Computed values

| formula | symmetry | functional | atomic volume [Å³/atom] | experiment |
|---|---|---|---|---|
| F7 Sm1 Zr1 | P21/c | r2SCAN meta-GGA | 15.8 | F7 Sm1 Zr1 (P21): volume = 15.87 Å³/atom (diffraction) |
| K1 Sc1 Se5 U1 | Cmcm | r²SCAN+rVV10 | 26.5 | - |
| Mo1 Ru5 | Cmmm | vdW-DF2 | 15.2 | - |
| AlZn3 | R-3m | r2SCAN meta-GGA | 14.9 | - |